First-principles data

formula; symmetry; system; functional; result; measured
SrAgAsO4; Cmcm; N on O's site, site 8f at 0 0.25 0.56, in equilibrium with the phases into which the crystal would decompose; r²SCAN with HSE06 band edges; formation energy with Fermi level in mid gap 4.35 eV; -
monoclinic SrFeF5; P21/c; -; r²SCAN+U; volume 13.4 Å³ per atom; volume 13.46 Å³/atom (diffraction)